r2SCAN+rVV10 predicts that Tm6WO12 (R-3) has a volume of 12.7 Å³ per atom. r2SCAN with spin–orbit coupling gives mobile holes (h⁺) in BeSe (beryllium selenide) (P42/mnm, #136) a highest power factor over relaxation time (with a coefficient of at least 100 microvolt per K, 300 K) of 6.2 ×10¹⁰ W/(m K² s) and a highest power factor over relaxation time (with a coefficient of at least 100 microvolt per K, 600 K) of 21 ×10¹⁰ W/(m K² s). r2SCAN+U gives BaCo2O5Y (P1, #1) an energy of formation of -2.38 eV per atom. When BaCo2O5Y (P4/mmm) is measured, the formation enthalpy is -2044 kJ/mol (with 5.018 oxygen atoms per formula unit, at 298 K, by solution calorimetry). r2SCAN+rVV10 gives Na3Ca3AlSb4 (P63mc) a computed least direct gap of 0.74 eV and a computed band gap with spin-orbit coupling of 0.64 eV. r2SCAN predicts that BiCScY2 (P4/mmm, #123) has a colour CIELAB (L*) of 64, a colour CIELAB (a*) of 5, a colour CIELAB (b*) of 0.00 and a colour CIELAB (C*) of 5. r2SCAN+rVV10 gives the interface between TiN(001) and Al2O3(01−12) (corundum type) (remark: this method failed a lab check: a work of adhesion's change between two substrates) a work of separation of 0.95 J/m², a work of adhesion (at most twice the metal's surface energy) of 0.95 J/m² and a contact angle of 118 degrees. r2SCAN gives dilute vanadium-site Ba in trigonal C5V6 (remark: with a chemical potential of -1.21 eV for the replaced atom) a heat of solution from its element of 7.49 eV. r2SCAN+rVV10 gives 65.9SiO2·22B2O3·12.2ZnO glass (remark: a learned potential made the glass; the cells have voids; this method failed its lab check; its conductivities tend to be low) a Allen-Feldman thermal conductivity (600 K) of 0.906 W/(m K). HSE06 predicts that Ca 2p3/2 core-level photoemission in AsCa4NTe (Cmcm, #63) has a binding energy from the valence band top of 344.67 eV. r2SCAN gives RuBiAs (P21/c) a nearest neighbours (Ru–As) of 2.39 Å and a nearest neighbours (Ru–Bi) of 2.77 Å. HSE06 gives Te on Al's site in amorphous LaAlO3 (remark: this method missed its lab check; a learned potential made the glass; often inside a band) a standard deviation over sites of the vertical level above valence band (charge +2 to +3) of 0.52 eV, a standard deviation over sites of the vertical level above valence band (charge +1 to +2) of 0.05 eV and a standard deviation over sites of the vertical level above valence band (charge +1 to 0) of 0.21 eV. r2SCAN predicts that YMgNi4 (F-43m) has a vibrational free energy (50 K) of 35 meV/atom, a vibrational free energy (100 K) of 32 meV/atom, a vibrational free energy (200 K) of 17 meV/atom, a vibrational free energy (298 K) of -9 meV/atom, a vibrational free energy (600 K) of -131 meV/atom and a vibrational free energy (1000 K) of -352 meV/atom. r2SCAN predicts that CoMn2N8Sr8 (C2/m, #12) has an elastic constant (C11) of 103 GPa, an elastic constant (C12) of 38.4 GPa, an elastic constant (C13) of 41.5 GPa, an elastic constant (C22) of 147 GPa, an elastic constant (C23) of 43.5 GPa and an elastic constant (C33) of 120 GPa. r2SCAN+rVV10 gives AtCa2Sb (R-3m, #166) a hole mass (in the ab plane) of 0.97 m_e and a hole mass (along c) of 1.9 m_e. r2SCAN gives Ge3MgSr (Cmcm, #63) an absorption of a small sphere in water (400 to 700 nm) of 11 μm²/μm³ and an absorption of a small sphere in water (700 to 1350 nm) of 11 μm²/μm³. r2SCAN+rVV10 gives I4/mmm Ba4As2O(001) on I-42d CdGeAs2(100) a work of separation of 1.01 J/m², a shortest distance across of 2.45 Å and an interface dipole of -1.67 eV.